DFT results

| formula | symmetry | case | theory | remark | result | experiment |
|---|---|---|---|---|---|---|
| barium iridium niobium oxide Ba₂IrNbO₆ | Fm3̄m | at a temperature of 600 K | r2SCAN meta-GGA | - | frequency at 50% cumulative lattice thermal conductivity 76 1/cm; frequency at 90% cumulative lattice thermal conductivity 302 1/cm | - |
| La₆Te₃SeS₂ | C2/m | - | DFT (PBEsol) | - | heat of formation -1.88 eV per atom | - |
| C₇H₁₂N₂O₆ | P2₁ | - | r2SCAN+rVV10 | - | ΔE_hull 184 meV/atom; E_coh 4.59 eV per atom; volumetric mass density 1.55 g/cm^3 | - |
| Y6AgAl | I4/mmm | - | r2SCAN meta-GGA | - | heat of formation -0.16 eV per atom | - |
| strontium gallium bismuth antimonide Sr₂GaBiSb | Pmmn | - | r2SCAN+rVV10 | - | N(EF) with SOC 0.34 per eV per atom | - |
| ordered In₀.₂₅Ga₀.₇₅P | P3m1 | (101̄0) plane strained biaxially by -2.4% | r2SCAN meta-GGA | doubtful | total (electronic + ionic) dielectric constant 11.2 | - |
| potassium palladium hydride K₃Pd₂H₄ | Cmcm | - | r2SCAN meta-GGA | - | interband ε2 at 3 eV 1.6; interband ε2 at 5 eV 2.2 | - |
| RbAgMg2Br6 | C2/c | - | r2SCAN+rVV10 | - | average Bader charge of Rb 0.84 e; average Bader charge of Ag 0.50 e; average Bader charge of Mg 1.70 e; average Bader charge of Br -0.79 e | - |
| bowieite (rhodium sesquisulfide) | - | single point on the r2SCAN geometry | r2SCAN0 | - | calculated band-gap energy 1.92 eV | band gap 0.8 eV (300 K, thermal activation) |
| intermetallic ScZr₂Al₆ | P6/mmm | - | r2SCAN meta-GGA | - | Zr quadrupolar coupling magnitude 38.6 MHz; highest NQR transition frequency for Zr 11.6 MHz; EFG Vzz (Al) 1.87 ×10²¹ V/m²; (Vxx − Vyy)/Vzz at the Al site 0.06; Al quadrupolar coupling magnitude 6.64 MHz; highest NQR transition frequency for Al 1.99 MHz | - |
| CaSnO₃/LaGaO₃ heterostructure, (001) orientation, at the in-plane lattice constant of LSAT | - | - | a dielectric-dependent hybrid + spin-orbit coupling | - | band offset VBM(first layer) − VBM(second layer) -0.636 eV; calculated band gap of the first layer 5.334 eV; calculated band gap of the second layer 5.970 eV | - |
| Ca₇Ta₁₆TeO₄₈ | I4̄2m | - | r2SCANh | - | average volume per atom 12.9 Å3/atom | - |
| filled skutterudite CaFe₄As₁₂ | - | - | r2SCAN meta-GGA | - | highest NQR transition frequency for As 58.3 MHz | - |
| sodium tin nitride NaSnN | P6₃mc | - | r2SCAN+rVV10 shifted to the HSE06 gap | - | n∞ 2.67; ion-clamped dielectric constant 7.10; refractive index n (λ = 589 nm) 3.04; optical birefringence (λ → ∞) 0.347; birefringence value (Δn) at λ = 589 nm 0.403; energy at which direct absorption first reaches 1 per micrometre 2.29 eV | - |
| Ba₂Cu(AsO₄)₂ | C2/m | - | r2SCAN meta-GGA | - | u_rms(As) along a at 298 K 0.083 Å; root-mean-square displacement of arsenic atoms along b at 298 K 0.088 Å; rms displacement of As along c at 298 K 0.092 Å; u_rms(O) along a at 298 K 0.104 Å; root-mean-square displacement of oxygen atoms along b at 298 K 0.127 Å; rms displacement of O along c at 298 K 0.125 Å | - |
| cesium mercury protactinium chloride CsHgPaCl₆ | P3̄1c | - | r2SCAN+rVV10 | - | nearest-neighbour bond length d(Pa–Cl) 2.55 Å; nearest-neighbour bond length d(Hg–Cl) 3.51 Å; nearest-neighbour bond length d(Cs–Cl) 3.84 Å | - |
| roterbärite (BiCuPdSe₃) | - | - | r2SCAN meta-GGA | - | Cu quadrupolar coupling magnitude 13.1 MHz; highest NQR transition frequency for Cu 6.71 MHz | - |
| intermetallic Ca₂Au₃Zn₆ | P6̄2m | - | r2SCAN meta-GGA | metallic, and in good metals electrons carry most of the heat | B/G 3.57; longitudinal sound velocity 3.38 km/s; transverse sound velocity 1.53 km/s; average speed of sound 1.72 km/s; θ_Debye 191 K; glass limit of κ_lat 0.50 W/(m K) | - |
| Ca2Co2AgAuGe4 | C222 | - | r2SCAN meta-GGA | not the ground state; doubtful | polycrystalline shear modulus in the Voigt-Reuss-Hill approximation 44.01 GPa; VRH Young's modulus 111.7 GPa; max. Γ phonon freq. (computed cell) 238.3 1/cm; alloy formation enthalpy from the I4̄m2 parent compounds CaCoAuGe₂ and CaCoAgGe₂ -0.420 meV/atom; ν_VRH 0.269; longitudinal sound speed in the polycrystalline material 4.421 km/s | - |
| intermetallic Ta₆FeAl | Pm3̄ | - | r2SCAN meta-GGA | - | DOS at the Fermi level 0.72 per eV per atom | - |
| magnesium lead arsenide Mg₂PbAs₂ | P3̄m1 | - | r2SCAN+rVV10 | - | net magnetization 0.00 μB/atom | - |
| ordered GaSb₀.₂₅As₀.₇₅ | P4̄3m | electron transport | r2SCAN + spin-orbit coupling | The undoped crystal's own electrons and holes change the coefficient by 10 μV/K or more up to 10¹⁸ per cm³ at 900 K, and the second set's often at heavier doping and lower temperature too. Those values hang on the gap, and on giving electrons and holes the same relaxation time. r2SCAN usually makes a gap too narrow. HSE06 gives these bands a gap of 0.69 eV | max. power factor/τ (T = 300 K) 3.7 ×10¹⁰ W/(m K² s); max. power factor/τ (T = 600 K) 14 ×10¹⁰ W/(m K² s); max. power factor/τ (T = 900 K) 31 ×10¹⁰ W/(m K² s) | - |
| cesium cadmium thallium fluoride CsCdTlF₄ | I4mm | - | G0W0+BSE | - | binding energy Eb of the lowest-energy direct exciton 0.985 eV; lowest optically allowed excitonic transition energy 5.703 eV; n(589 nm) with excitonic effects 1.749 | - |
| Sc3GeN2 | P63/mmc | neutral N interstitial, 36-atom cell | rVV10 | - | average DOS within approximately ±0.4 eV of the Fermi level 0.220 states/eV per atom | - |
| lanthanum fluoride sulfide | P6₃/mmc | - | an estimate of Ce³⁺'s light (PBEsol ΔSCF and a learned potential's force constants) | - | estimated ΔE_Stokes(Ce³⁺) 0.22 eV; est. emission FWHM per band (Ce³⁺ doublet, 300 K) 186 meV | - |
| calcium lead titanium oxide Ca₃PbTi₄O₁₂ | Pm | - | HSE06 hybrid DFT | - | calculated min. direct gap 3.06 eV; calculated band gap including spin-orbit coupling 2.99 eV; calculated lowest direct energy gap with spin–orbit effects 3.03 eV | - |
| YIn2SnSe4 | P2/m | - | r2SCAN+rVV10 | - | heat of formation -0.95 eV per atom | - |
| Zn₂TiGeN₄ | I4̄ | - | a hybrid's calculation of manganese's light (HSE06 ΔSCF on r2SCAN+U's structure, scaled to measurement) | - | Mn²⁺ photoluminescence (PL) energy 1.94 eV | - |
| lithium hexathiohypodiphosphate | P3̄m1 | - | r2SCAN meta-GGA | - | per-axis rms displacement of Li atoms from equilibrium at 0 K 0.104 Å; per-axis rms displacement of P atoms from equilibrium at 0 K 0.046 Å; per-axis rms displacement of S atoms from equilibrium at 0 K 0.055 Å | - |
| MgZr₃Ir₂NiAl₂ | Amm2 | - | AM05 | - | heat of formation -0.69 eV per atom | - |
| copper zinc aluminum sulfide CuZn₂AlS₄ | I4̄2m | aluminum-site magnesium (Mg_Al) | r2SCAN with HSE06 band edges | further charges may be stable | acceptor ionization energy (0/−) 0.52 eV; (0/−) CTL below the CBM 2.56 eV | - |
| intermetallic Mg₂NiAu | P4/mmm | - | r2SCAN meta-GGA | - | bare plasma frequency ωpl 5.92 eV; root-mean-square Fermi velocity 7.40 ×10⁵ m/s; product of electrical resistivity ρ and carrier mean free path λ 11.6 ×10⁻¹⁶ Ω m²; minimum plasma frequency 5.90 eV; maximum Drude plasma frequency 5.93 eV; resistivity–mean free path product along the best axis 11.5 ×10⁻¹⁶ Ω m² | - |